rutile GeO2: theory against experiment

Entropy at 300 K. Calculations give 42.69 J/(K mol GeO2) with PET-OMAD-S (machine-learned potential) and 42.33 J/(K mol GeO2) with DFT-PBEsol. Measurements give 9.5 cal/(mol K) (standard entropy, tetragonal, 298 K) and 39.71 J/(mol K) (standard entropy, crII, 298.15 K).

C12. Calculations give 195 GPa with r²SCANh, 187 GPa with DFT (r2SCAN), 122 GPa with vdW-DF2, 172.1 GPa with DFT-PBEsol, 171 GPa with vdW-DF3-opt2, 198.9 GPa with PET-OMAD-S+D3(BJ) (machine-learned potential), 197 GPa with DFT (LDA), 182 GPa with PBE0, 133 GPa with rev-vdW-DF2, 179.7 GPa with PET-OMAD-S (machine-learned potential), 184 GPa with rigid-ion Morse (force field), 163.7 GPa with PBE+D3(BJ), 182 GPa with hybrid DFT (HSE06) and 141.6 GPa with DFT-PBE. In the lab it is 188.2 GPa (single crystal, ultrasonics).

C11. Calculations give 328 GPa with DFT (r2SCAN), 323.2 GPa with DFT (LDA), 274 GPa with rev-vdW-DF2, 225.2 GPa with PBE+D3, 293.3 GPa with DFT-PBEsol, 333 GPa with PBE0, 257.4 GPa with DFT-PBE, 275.3 GPa with MACE-MPA-0 (machine-learned potential), 308 GPa with MS2, 232 GPa with BLYP, 330 GPa with hybrid DFT (HSE06), 280 GPa with vdW-DF3-opt2, 335 GPa with r²SCAN+D4 and 217 GPa with vdW-DF2. In the lab it is 337.2 GPa (single crystal, ultrasonics).

Longitudinal speed of sound. Calculations give 7.666 km/s with SevenNet-0 (machine-learned potential), 8.38 km/s with DFT (LDA), 8.592 km/s with DFT (r2SCAN), 8.133 km/s with DFT-PBEsol, 8.061 km/s with PET-OMAD-S (machine-learned potential), 7.937 km/s with rev-vdW-DF2, 8.069 km/s with MACE-MPA-0+D3(BJ) (machine-learned potential), 7.735 km/s with AM05, 8.5 km/s with r²SCAN, from the elastic constants, 7.84 km/s with DFT-PBE, 7.463 km/s with PBE+D3, 7.815 km/s with RPBE, 7.996 km/s with PET-OMAD-S+D3(BJ) (machine-learned potential) and 9.014 km/s with rigid-ion Morse (force field). In the lab it is 8.56 km/s (rutile, 298 K).

C13. Calculations give 182.2 GPa with hybrid DFT (HSE06), 180 GPa with MS2, 164.6 GPa with PET-OMAD-S (machine-learned potential), 166.9 GPa with DFT-PBEsol, 150.1 GPa with DFT-PBE, 185 GPa with PBE0, 194 GPa with HSEsol, 178 GPa with DFT (r2SCAN), 180 GPa with DFT (LDA), 155.7 GPa with AM05, 148.7 GPa with SevenNet-0 (machine-learned potential), 120.4 GPa with CHGNet 0.3.0 (machine-learned potential), 137 GPa with BLYP and 168 GPa with B3LYP. Measurements give 187.4 GPa (single crystal, ultrasonics).

Static dielectric constant. Calculations give 12.6 with r²SCAN+D3(BJ), 12.9 with DFT (LDA), 12.9 with DFT (r2SCAN), 13.94 with DFT-PBEsol, 14 with B3LYP, 13.87 with SOGGA, 12.67 with r²SCAN+D3(BJ)-ATM, 14.71 with PBE+D3(BJ)-ATM, 15.48 with SOGGA11, 12.9 with hybrid DFT (HSE06) and 12.4 with r²SCANh. Experiment gives 14.5 (single crystal, in the basal plane, infrared reflectance).